Task: estimate the r²SCAN result for hexagonal Cu2GaFeO4 (P-6m2).
Answer: volume 11.1 Å³ per atom

Q: What does HSE give for monoclinic Sc5Ru (C2/m)?
A: The volume is 22.4 Å³ per atom.

Q: What does r²SCAN give for monoclinic Li2Nb3O3 (C2/m)?
A: The volume is 12.1 Å³ per atom.

Q: What does PBEsol+D4 give for GaN?
A: The volume is 11.2 Å³ per atom.
Experimentally, it has a volume of 11.52 Å³/atom (diffraction).

Task: estimate the r²SCAN result for orthorhombic Ag6InSb (Pmm2).
Answer: volume 18.9 Å³ per atom

Q: What does r2SCAN+rVV10 give for a random solid solution of GaAlSb (Ga fraction 0.378) (F-43m)?
A: The volume is 28.9 Å³ per atom.

Task: estimate the r2SCAN+rVV10 result for rhombohedral V2PTe2 (R-3m).
Answer: volume 21.3 Å³ per atom

Q: What does r²SCAN give for orthorhombic Fe2Pd6Ga (Fmmm)?
A: The volume is 14.4 Å³ per atom.

Q: What does r2SCAN+rVV10 give for ThAsS (P4/nmm)?
A: The volume is 22.3 Å³ per atom.

Task: estimate the GGA-PBEsol result for orthorhombic TaNb3Ni2 (Fmm2).
Answer: volume 15.2 Å³ per atom

Q: What does rVV10 give for C28H22O2S4 (P21/c)?
A: The volume is 10.5 Å³ per atom.
When it is measured, the volume is 10.96 Å³/atom (173 K, diffraction).

Task: estimate the r2SCAN+U result for orthorhombic La3Ti4O12 (Pnma).
Answer: volume 12.4 Å³ per atom

Q: What does PET-MAD-S 1.6 (machine-learned potential) give for CsRbWF6 (P3m1)?
A: The volume is 17.8 Å³ per atom.

Task: estimate the CHGNet 0.3.0 (machine-learned potential) result for rhombohedral W2NiAl3 (R-3m) (-3% axial strain in the [0001] direction).
Answer: volume 14.0 Å³ per atom

Q: What does HSE06+D3 give for orthorhombic WMoS4 (Pmma)?
A: The volume is 16.7 Å³ per atom.

Q: What does GGA-PBEsol give for monoclinic In2S3 (Cm)?
A: The volume is 28.1 Å³ per atom.
When In2S3 (R-3c) is measured, the volume is 21.83 Å³/atom (diffraction).